Simulation summary

Within PET-OMAD-S (machine-learned potential), BaMg₂As₂ (space group C2/m, no. 12) is found to have a K0 of 47 GPa. Within an optimally tuned hybrid (PBE-based, with a spin-orbit correction), LiSrSb (space group P63/mmc) is found to have a calculated smallest vertical gap minus fundamental gap at the optimally tuned hybrid level of 0.45 eV. Within r2SCAN, from the optical spectrum, NaLi₂Au (space group Fm3̄m, no. 225) is found to have a Drude plasma frequency of 5.71 eV. ordered Sr₀.₅Ca₀.₅Cu₂O₂ (space group I4̄m2, no. 119) (spin-unpolarized) was studied in r²SCAN, where its formation energy equals -1.5 eV/atom. tungsten(IV) chloride (space group C2/m, no. 12) was studied in r2SCAN+rVV10, where its mean atomic volume equals 23 A^3/atom. CuBeGaTe3 (space group C2221) was studied in the Wannier-Mott model (on r2SCAN's masses and permittivity), where its Wannier exciton Bohr radius aX equals 26.0 Å and its Eb (Wannier-Mott) equals 0.029 eV. Cs₂CdRuTe₄ (space group I4̄2m, no. 121) was studied in HSE, where its calculated electronic band gap equals 0.8 eV. Sr2Mn2ZnAs2O2 (space group I4/mmm) was studied in r²SCAN, where its D_calc equals 5.55 g/cm3, its ΔE vs. competing phases equals 37 meV per atom and its cohesion energy equals 4.13 eV/atom. Within r²SCAN, CsMn₂Te₂ (space group Fmmm, no. 69) is found to have a D_calc of 5.29 g/cm3, a ΔE vs. competing phases of 129 meV per atom, a cohesion energy of 3.08 eV/atom and a density of states at the Fermi energy of 0.26 per eV per atom. Sc₄Pt₃ (space group P4/mmm, no. 123) was studied in GGA-PBEsol, where its magnetic moment per atom equals 0.0 μB/atom. Within PET-OMat-S (machine-learned potential), KLaSn₂Se₆ (space group P4/mmm, no. 123) is found to have a modulus of rigidity (Hill average) of 7.62 GPa, a polycrystalline Young's modulus (Hill) of 21.57 GPa, an elastic tensor component C11 of 50.23 GPa, an elastic tensor component C12 of 48.39 GPa, an elastic tensor component C13 of 28.55 GPa and an elastic tensor component C33 of 75.06 GPa. Within r²SCAN, Eu₃PbO (space group Pm3̄m, no. 221) is found to have a formation energy of -1.7 eV/atom. Within r²SCAN, MgCoNiGa (space group F4̄3m, no. 216) (spin-unpolarized) is found to have a mean atomic volume of 12 A^3/atom. CaFe₂S₄ (space group Cccm, no. 66) was studied in r²SCAN, where its D_calc equals 3.11 g/cm3, its ΔE vs. competing phases equals 29 meV per atom and its cohesion energy equals 4.38 eV/atom. Within SevenNet-0 (machine-learned potential), β-brass (CuZn) (space group Pm-3m) (-1% biaxial strain in the (111) plane) is found to have a wavenumber of the lowest-lying optical phonon at the Brillouin zone centre (negative if imaginary) of 174.4 1/cm. MoBeB (space group Cmcm) was studied in r²SCAN, where its D_calc equals 6.16 g/cm3, its cohesion energy equals 5.27 eV/atom and its density of states at the Fermi energy equals 0.637 per eV per atom. MoAl2 (space group P6/mmm) was studied in r2SCAN+SOC, where its mean atomic volume equals 15 A^3/atom. Within r2SCAN+rVV10, AgGeBr3 (space group R3c) is found to have a maximum electromechanical coupling coefficient k_t² of 6.3 %, a piezoelectric charge coefficient d33 along the direction of its maximum of 31.9 pC/N, a largest e33 over all crystal orientations of 0.59 C/m2, a highest longitudinal piezoelectric g constant of 193.0 mV m/N, a hydrostatic piezoelectric coefficient dh of 9.0 pC/N and a maximum shear piezoelectric coefficient of 35.0 pC/N. Within r²SCAN, hexagonal close-packed lanthanum metal ((101̄0) in-plane biaxial strain of -0.75%) is found to have a mean atomic volume of 38 A^3/atom. In experiments on unstrained La (Fm-3m), the volume is 37.03 Å³/atom (diffraction). V₃Te₂ (space group I4/mmm, no. 139) was studied in r²SCAN, where its D_calc equals 6.46 g/cm3, its cohesion energy equals 3.97 eV/atom and its density of states at the Fermi energy equals 0.521 per eV per atom. Within GGA-PBEsol, niobium monoarsenide (space group P6₃/mmc, no. 194) is found to have a Debye temperature from elastic constants of 361.8 K. When NbAs (Weyl semimetal phase, I41md) is measured, the Debye temperature is 450 K (single crystal, calorimetric, thermal relaxation calorimetry). Within r2SCAN+rVV10, BaGeSiF (space group P4/nmm, no. 129) is found to have a photon-energy span of the optically clear window above the lowest-lying plasmon mode of 0.00 eV, a spectral width of the hyperbolic region of 0.70 eV, a metric chroma (C*) of 12, a L* of 68, an a* of 4 and a b* of 11. Within r2SCAN+rVV10, RbFe₂Cl₂F₅ (space group I4/mmm, no. 139) is found to have a K0 of 32 GPa. KCuF6 (space group R-3) was studied in r²SCAN, where its D_calc equals 3.36 g/cm3, its ΔE vs. competing phases equals 43 meV per atom and its cohesion energy equals 2.88 eV/atom. K₃AuSn₄ (space group Pmmn, no. 59) was studied in r2SCAN+rVV10, where its ΔE vs. competing phases equals -21 meV per atom. BeWO4 (space group F-43m) was studied in optB86b-vdW, where its calculated electronic band gap equals 4.7 eV. Within r²SCAN, Li4Pt2SnSi (space group P-4m2) is found to have a G-modulus of 41 GPa and a Young's modulus E of 107 GPa. diantimony trisulfide (space group P2₁/m, no. 11) was studied in r²SCAN, where its clamped-ion dielectric permittivity ε(∞) equals 10.69. Measurements on Sb2S3 (Pnma) find an electronic permittivity of 7.2 (in the basal plane, 320 K, infrared reflectance). Within GGA-PBEsol, hexagonal close-packed zinc metal (at 12 gigapascals) is found to have a wavenumber of the lowest-lying optical phonon at the Brillouin zone centre (negative if imaginary) of 90.65 1/cm. Within r²SCAN, CsSiBr₃ (space group R3m, no. 160) is found to have a magnetic moment per atom of 0.0 μB/atom. Within PBE+U, SrCaFe2O5 (space group C2) is found to have a D_calc of 4.41 g/cm3. Ag₃Sn₂Sb (space group P6₃/mmc, no. 194) was studied in r²SCAN, where its solar absorption efficiency of a flat surface equals 19 %, its −Re(ε)/Im(ε) at a wavelength of 633 nm equals 1.49, its power reflection coefficient at 633 nm equals 81 %, its light transmittance τv of a layer of thickness 10 nm under daylight illumination equals 23 %, its polarization-dependent reflectance difference (633 nm) equals 6 points and its average interband ε2 from 800 to 2500 nm equals 53.1.